Reported measurements

According to lab measurements, KFe2As2 (ThCr2Si2 type, I4/mmm, 10 atoms per cell, X-ray diffraction) has a conventional cell volume of 204.6 Å³.

According to lab measurements, Ba2GeSe4 (P21/m, Z = 2, diffraction) has a conventional cell volume of 430.1 Å³.